At the r²SCAN level, LaAlV₂O₈ [P-3m1, No. 164] shows an absolute value of the nuclear quadrupole coupling constant of aluminum of 2.16 MHz, a position of the highest-frequency peak in the aluminum NQR spectrum of 0.649 MHz, a Vzz at the V nucleus of 2.63 ×10²¹ V/m², an EFG asymmetry parameter η at the V site of 0.00, an absolute value of the nuclear quadrupole coupling constant of vanadium of 3.30 MHz and a position of the highest-frequency peak in the vanadium NQR spectrum of 0.708 MHz.
According to r²SCAN, amorphous Ti64Ni36 (remark: a learned potential made the glass) has a density of 5.90 g/cc.
According to r²SCAN, Zr6PdAs2 [P-62m] has an interband imaginary permittivity ε″ at 0.5 eV of 57, an interband imaginary permittivity ε″ at 0.75 eV of 37, an interband imaginary permittivity ε″ at 1 eV of 32, an interband imaginary permittivity ε″ at 1.25 eV of 35, an interband imaginary permittivity ε″ at 1.5 eV of 33 and an interband imaginary permittivity ε″ at 2 eV of 22.
At the r2SCAN+rVV10 level, a nanosheet of WO₂Cl₂ (tungsten dioxydichloride) [Cc, No. 9] (2 ML) shows an energy of cleavage of 0.2 J m⁻².
According to r2SCAN+U, RbCrMo₂O₈ [P-3m1, No. 164] has a ΔE to next VB (same spin) of 0.05 eV.
At the HSE06 level, TaMo₃Ir₂Co₂ [Fmm2, No. 42] (remark: doubtful: the k-mesh, or the interpolation on it, may be too coarse) shows a DOS within ~0.2 eV of EF of 0.528 states/eV per atom.
According to GGA-PBEsol, Mg₂ZnAl [P2₁/m, No. 11] (ordering with P21/m symmetry, 0% of pairs unlike) has a DOS within ~0.4 eV of EF of 0.365 states/eV per atom and a ΔE vs. Amm2 order of 9.864 meV per atom.
According to r²SCAN, Y₆BiO₁₂ [R-3, No. 148] has a unit cell dimension a of 9.911 Å, a cell length c of 9.341 Å, a density of 5.858 g/cc, an average nearest-neighbour interatomic distance of 2.176 Å, a minimum first-shell coordination distance d_min of O of 2.105 Å and a longest O bond length in the first coordination shell of 2.345 Å.
At the r2SCAN with HSE06 band edges level, In on InAlAs2(001) (remark: this method failed a lab check: a barrier's change between two contacts on one III–V crystal; this method failed a lab check: a barrier's change between two nitrides or other such compounds on Si or Ge) shows a Schottky barrier height for electrons of 0.72 eV and a Schottky barrier height for holes of 0.64 eV.
At the r²SCAN level, the (310) surface of Ta5Re2Os8Al5 [I4/m] shows a surface energy σ of 3.2 J m⁻².
At the r²SCAN level, Ti₅Rh₆Ge [P2/m, No. 10] shows a plasma energy of 1.78 eV, an rms electron group velocity at EF of 2.25 ×10⁵ m/s, a figure of merit ρ0λ of 39.5 ×10⁻¹⁶ Ω m², a minimum plasma frequency of 1.44 eV, a largest principal value of ωp of 2.02 eV and a best-axis ρλ of 33.6 ×10⁻¹⁶ Ω m².
According to r2SCAN with HSE06 band edges, a Cu self-interstitial in Cu₂HfSe₃ [C2/m, No. 12] (at the chemical potential limit most favorable to the defect) has an energy of formation for net charge +1 with the electron chemical potential at the VBM of -0.07 eV and an energy of formation for net charge 0 with the electron chemical potential at the VBM of 1.14 eV.
According to HSE06+SOC, conduction-band electrons in double perovskite Sr₂CaTeO₆ has a Seebeck coefficient (1e+18 cm⁻³ doping, 900 K) of -549 μV K⁻¹, a Seebeck coefficient (1e+19 cm⁻³ doping, 900 K) of -352 μV K⁻¹, a Seebeck coefficient (1e+20 cm⁻³ doping, 900 K) of -171 μV K⁻¹ and a Seebeck coefficient (1e+21 cm⁻³ doping, 900 K) of -81 μV K⁻¹.
At the r2SCAN+SOC level, holes in the valence band of HfMo₂O₈ (hafnium molybdate) [P-3m1, No. 164] shows a maximum PF/τ at 300 K of 22 ×10¹⁰ W/(m K² s), a maximum PF/τ at 600 K of 29 ×10¹⁰ W/(m K² s) and a maximum PF/τ at 900 K of 31 ×10¹⁰ W/(m K² s).
According to r²SCAN, KDyO₂ [R-3m, No. 166] (remark: doubtful: the average over energy may be far from the value at the Fermi level itself, and can even change the other way) has a DOS within ~0.2 eV of EF of 1.060 states/eV per atom.
According to r²SCAN, Mg₂In₆Sn [C2/m, No. 12] has a n(In 5s) per atom summed over filled states of 1.3, an EF-referenced center of mass of the occupied In 5s partial DOS of -4.78 eV, a n(In 5p) per atom summed over filled states of 2.0, an EF-referenced center of mass of the occupied In 5p partial DOS of -3.39 eV, a n(Sn 5s) per atom summed over filled states of 1.6 and an EF-referenced center of mass of the occupied Sn 5s partial DOS of -7.03 eV.
At the PBEsol+DMFT level, a neutral Co-on-Y antisite in Y2Co3Ge [R-3m] (24-atom cell) shows a largest local d moment surviving at long times in the paramagnet of 0.963 μ_B and a largest instantaneous d-electron local moment of 1.657 μ_B.
At the HSE06+SOC level, holes in the valence band of Ag₂SnTe₂Se [Cmc2₁, No. 36] shows a Seebeck coefficient (1e+18 cm⁻³ doping, 900 K) of -149 μV K⁻¹, a Seebeck coefficient (1e+19 cm⁻³ doping, 900 K) of 199 μV K⁻¹, a Seebeck coefficient (1e+20 cm⁻³ doping, 900 K) of 273 μV K⁻¹ and a Seebeck coefficient (1e+21 cm⁻³ doping, 900 K) of 104 μV K⁻¹.
According to HSE06, AgCuF₆ [R-3, No. 148] (under biaxial strain of +1.2% in the (11-20) plane) has a lowest q = 0 optical phonon frequency ν_opt (minus sign if imaginary) of 110.1 cm-1.
According to r2SCAN with HSE06 band edges, N incorporated on the O sublattice in Na₂PdO₂ [Immm, No. 71] (at the chemical potential limit most favorable to the defect) has an energy of formation for net charge +1 with the electron chemical potential at the VBM of 1.75 eV, an energy of formation for net charge 0 with the electron chemical potential at the VBM of 2.30 eV and an energy of formation for net charge -1 with the electron chemical potential at the VBM of 4.38 eV.
At the r²SCAN level, LaZn₁₀Al₂ [Fmmm, No. 69] shows a formation energy of -0.2 eV/atom.
According to HSE06, K₄MnF₆ [R-3c, No. 167] has a computed minimum direct band gap of 5.00 eV.
According to r2SCAN with HSE06 band edges, a Hf vacancy in Ca₂Hf₇O₁₆ [R-3, No. 148] (at (0.0, 0.37, 0.89), Wyckoff 18f, defect E_form minimized over allowed chemical potentials) has an energy of formation for net charge -4 with the electron chemical potential at the VBM of 13.34 eV.
At the r²SCAN level, Sn in place of Al or Ga at the interface of AlAs on GaAs(001) (1.56×10¹⁴ per cm²) shows a ΔE_seg (GaAs bulk → interface) of -0.04 eV, a ΔE_seg (AlAs bulk → interface) of 0.02 eV and a ΔE for solute transfer (bulk GaAs → bulk AlAs) of -0.06 eV.
According to r2SCAN+rVV10, CsNaB2Br8 [P-3] has a n(Cs 5p) per atom summed over filled states of 6.0, a centroid of the occupied Cs 5p PDOS (E_VBM = 0) of -6.40 eV, a n(B 2p) per atom summed over filled states of 2.2, a n(Br 4p) per atom summed over filled states of 5.3 and a centroid of the occupied Br 4p PDOS (E_VBM = 0) of -1.51 eV.
According to r2SCAN+rVV10, As₂TeO₈ [P2₁/c, No. 14] has an incompressibility of 98 GPa.
According to r²SCAN, RbLu(SO₄)₂ [P2/c, No. 13] has a band gap pressure coefficient of 129 meV/GPa, a computed ∂Eg/∂(ln V) of -4.37 eV, a computed change in the smallest direct energy gap per unit volumetric strain of -4.31 eV and a B of 34.0 GPa.
At the r²SCAN level, Na₆Au₂Ga [R-3m, No. 166] shows a density of states at the Fermi energy including spin-orbit interaction of 0.40 per eV per atom.
At the r²SCAN level, B20 chromium monosilicide (under biaxial strain of +3% in the (110) plane) shows a V/N of 12 A^3/atom. When unstrained CrSi (P213) is measured, the volume is 12.33 Å³/atom (diffraction).
According to r²SCAN, V3PN [Cmcm] has a plasma energy of 3.58 eV, an rms electron group velocity at EF of 2.95 ×10⁵ m/s, a figure of merit ρ0λ of 12.0 ×10⁻¹⁶ Ω m², a minimum plasma frequency of 2.89 eV, a largest principal value of ωp of 3.92 eV and a best-axis ρλ of 9.97 ×10⁻¹⁶ Ω m².
According to r2SCAN+rVV10, Sr₂ZnSbN [P2₁/m, No. 11] has a C46 of 3.4 GPa.
According to r²SCAN, Ca₅YAu₆ [Immm, No. 71] has a plasma energy of 5.38 eV, an rms electron group velocity at EF of 6.62 ×10⁵ m/s, a figure of merit ρ0λ of 12.2 ×10⁻¹⁶ Ω m², a minimum plasma frequency of 4.81 eV, a largest principal value of ωp of 5.88 eV and a best-axis ρλ of 10.3 ×10⁻¹⁶ Ω m².